Calculated properties

crystal & symmetry & method & bulk modulus [GPa] & experimental value \\
\hline
CaBiO(CO$_3$)F & Pcca, orthorhombic & r2SCAN & 96 & - \\
BaCa2ZnSe4 & Cmcm & r²SCAN+rVV10 & 48 & - \\
rock-salt lead monotelluride & - & r²SCAN+rVV10 & 45 & bulk modulus = 45.6 GPa (rock salt, 0 K, ultrasonic wave velocity in single crystal) \\